DFT results

crystal, symmetry, observed, theory, volume per atom [A^3/atom]
triclinic SbBr3, "P-1, triclinic", SbBr3 (P212121): volume 34.39 Å³/atom (diffraction), rVV10, 34.2
tetragonal FeMnBiSrO5, "P4/nmm, tetragonal", -, r²SCAN, 13.1